Computed values

monoclinic VNi5 (C2/m), uniaxially strained by +1.5% along [001], zero transverse strain by r2SCAN (remark: without LO-TO splitting) → highest Γ-point phonon frequency 277 cm⁻¹
monoclinic V5Zn2Ga2 (C2/m) by r2SCAN → formation energy from the elements -0.14 eV per atom
monoclinic MgZr4N6 (10-1) (C2/m) by PBEsol → surface energy 1.31 J m-2
orthorhombic CsNaTiO3 (Cmcm), Ba substitutional on Cs, in the growth environment that most promotes this defect by r²SCAN with HSE06 band edges (remark: further charges may be stable) → formation energy for E_F in the middle of the band gap -0.93 eV
tetragonal NdPt2SiGe (I4mm), SL with (m, n) = (1, 1) by MACE-MPA-0 (machine-learned potential) → volume 18.5 A^3/atom
monoclinic Sr3Si2As4 (C2/c), p-type transport by HSE06 + spin-orbit coupling → S (300 K, doping 1e+18 cm⁻³) 473 μV/K, S (300 K, doping 1e+19 cm⁻³) 286 μV/K, S (300 K, doping 1e+20 cm⁻³) 160 μV/K, S (300 K, doping 1e+21 cm⁻³) 58 μV/K
orthorhombic MgHg2Se3 (Imm2) by r²SCAN + spin-orbit coupling (remark: The undoped crystal's own electrons and holes change the coefficient by 10 μV/K or more up to 10¹⁸ per cm³ at 600 K and up to 10¹⁹ at 900 K, and the second set's often at heavier doping and lower temperature too. Those values, of which some even have their sign reversed, hang on the gap, and on giving electrons and holes the same relaxation time. r2SCAN usually makes a gap too narrow. HSE06 gives these bands a gap of 0.88 eV) → thermopower S (undoped, c direction, 300 K) -651 μV/K, thermopower S (undoped, c direction, 600 K) -319 μV/K, thermopower S (undoped, c direction, 900 K) -210 μV/K
sodalite-type Li4Be3(PO4)3Br by r2SCAN → number of electrons in occupied 3p states per P atom 1.1, mean energy of the filled phosphorus 3p states measured from the valence band edge -5.31 eV, number of electrons in occupied 2p states per O atom 5.1, mean energy of the filled oxygen 2p states measured from the valence band edge -2.90 eV, number of electrons in occupied 4p states per Br atom 5.7, mean energy of the filled bromine 4p states measured from the valence band edge -0.08 eV
RbBaP (P63/mmc) by HSE06 → calculated min. direct gap 1.57 eV, calculated band gap with SOC 1.31 eV
tetragonal Hg3SeTe2 (I-4m2) by PBEsol → frequency of the lowest Γ-point optical mode (negative values denote imaginary frequencies) 18.34 cm⁻¹
Hf4ZrTiN4O6 (Cm), at 4 GPa by LDA → calculated band gap E_g 2.16 eV
monoclinic Y2ScZrBi4 (P2/m) by r²SCAN+rVV10 → main component V_zz of the EFG tensor at Sc 0.47 ×10²¹ V/m², quadrupole asymmetry parameter for scandium 0.70, Sc quadrupolar coupling constant C_Q (absolute value) 2.50 MHz, position of the highest-frequency peak in the scandium NQR spectrum 0.508 MHz, main component V_zz of the EFG tensor at Zr 1.04 ×10²¹ V/m², quadrupole asymmetry parameter for zirconium 0.46
triclinic C40H24CuN6O6 (P-1) by r²SCAN+rVV10 → volume 10.5 A^3/atom
LiPaAsO (P4/nmm) by r2SCAN → main component V_zz of the EFG tensor at Li -0.06 ×10²¹ V/m², quadrupole asymmetry parameter for lithium 0.00, Li quadrupolar coupling constant C_Q (absolute value) 0.060 MHz, position of the highest-frequency peak in the lithium NQR spectrum 0.030 MHz, main component V_zz of the EFG tensor at As 1.20 ×10²¹ V/m², quadrupole asymmetry parameter for arsenic 0.00
WNi5Cu2 (I4/mmm) by r2SCAN → W 5d contribution to N(E_F) in states per eV per W atom 0.96, Ni 3d contribution to N(E_F) in states per eV per Ni atom 0.72, Cu 3d contribution to N(E_F) in states per eV per Cu atom 0.30
rhombohedral Gd3YO6 (R-3) by an estimate of Ce³⁺'s light (r²SCAN+U ΔSCF and a learned potential's force constants, scaled to measurement) → est. Ce(III) 5d-to-4f transition energy in emission 2.86 eV
orthorhombic Al7P6As (Imm2) by r2SCAN → unit-cell edge length a 3.895 Å, length of lattice vector b 27.26 Å, length of lattice vector c 5.503 Å
Heusler TaCo2Al by PBEsol+DMFT → maximum long-time d-shell magnetic moment in the paramagnetic phase 0.489 Bohr magnetons, maximum instantaneous local moment of a d shell 1.455 Bohr magnetons
stannite Cu2ZnGeS4 (I-42m) by r2SCAN → electron Fröhlich coupling constant 0.228, electron polaron binding energy 8.4 meV, conduction-band polaron mass 0.19 m₀, Frohlich coupling strength for holes 0.448, binding energy E_pol of a hole polaron 17 meV, hole polaron effective mass 0.75 m₀
orthorhombic ScTi2N2 (Immm) by r2SCAN → K_0 181 GPa
rhombohedral Hf3ZrRh4 (R-3m) by r2SCAN → imaginary dielectric function ε_2 (interband only) at 0.5 eV 140, imaginary dielectric function ε_2 (interband only) at 0.75 eV 70, imaginary dielectric function ε_2 (interband only) at 1 eV 38, imaginary dielectric function ε_2 (interband only) at 1.25 eV 27, imaginary dielectric function ε_2 (interband only) at 1.5 eV 19, imaginary dielectric function ε_2 (interband only) at 2 eV 14
monoclinic HgZnSe2 (Cm) by r²SCAN+rVV10 → m_e* 0.06 m₀
orthorhombic Na2AgMnBr5 (Cmc2_1) by r²SCAN+U+rVV10 → avg. Bader vol. (Na) 10.4 Å^3, avg. Bader vol. (Ag) 21.5 Å^3, avg. Bader vol. (Mn) 12.9 Å^3, avg. Bader vol. (Br) 36.2 Å^3
orthorhombic Zn3BeO4 (Pmn2_1) by r2SCAN → calculated min. direct gap 2.22 eV
rhombohedral Sr2Pt6SiAs (R-3m) by r2SCAN → imaginary dielectric function ε_2 (interband only) at 0.5 eV 59, imaginary dielectric function ε_2 (interband only) at 0.75 eV 43, imaginary dielectric function ε_2 (interband only) at 1 eV 22, imaginary dielectric function ε_2 (interband only) at 1.25 eV 13, imaginary dielectric function ε_2 (interband only) at 1.5 eV 14, imaginary dielectric function ε_2 (interband only) at 2 eV 16
monoclinic TiHf5NbC7 (Cm), B substitutional on C (site 2 of 7), 1 in every 21 substituted by r2SCAN → unit-cell edge length a 5.623 Å, length of lattice vector b 3.246 Å, length of lattice vector c 18.55 Å, average distance from the dopant site to its 6 nearest neighbors 2.312 Å, change in cell volume per atom 0.477 %
Ce3ZnS6 (Cmc21) by r2SCAN → Ce 5d contribution to N(E_F) in states per eV per Ce atom 0.041, Ce 4f contribution to N(E_F) in states per eV per Ce atom 4.59, Zn 3d contribution to N(E_F) in states per eV per Zn atom 0.002, S 3p contribution to N(E_F) in states per eV per S atom 0.046
MnV4S8 (P63/mmc) by r2SCAN → single-crystal elastic constant C11 173 GPa, single-crystal elastic constant C12 38.3 GPa, single-crystal elastic constant C13 20.7 GPa, single-crystal elastic constant C33 76.0 GPa, single-crystal elastic constant C44 32.3 GPa
monoclinic Ca3Ga2P4 (C2/c), interstitial P, in the growth environment that most promotes this defect by r²SCAN with HSE06 band edges (remark: further charges may be stable) → formation energy for E_F in the middle of the band gap 1.37 eV
orthorhombic TiCo6Ge5 (Cmmm) by HSEsol → electronic density of states near the Fermi level (within about 0.4 eV) 0.189 states/eV per atom, spin polarization near E_F 65.53 %, largest local spin magnetic moment μ_spin 1.267 Bohr magnetons
tetragonal YZr2Ga2 (P4/mbm) by r2SCAN → unscreened plasma frequency 2.94 eV, rms Fermi velocity ⟨v_F²⟩^(1/2) 3.02 ×10⁵ m/s, resistivity–mean free path product (ρλ) 18.9 ×10⁻¹⁶ Ω m², lowest Drude plasma frequency 2.66 eV, maximum Drude plasma frequency 3.42 eV, ρ_0λ along the best axis 15.1 ×10⁻¹⁶ Ω m²
rhombohedral La4Zn3In (R-3m) by r2SCAN → shear elastic modulus 21.9 GPa, Young modulus 57.0 GPa, ν 0.30, D_calc 6.50 g/cm³, inverse volume compressibility 47.6 GPa, universal anisotropy factor A_U 1.2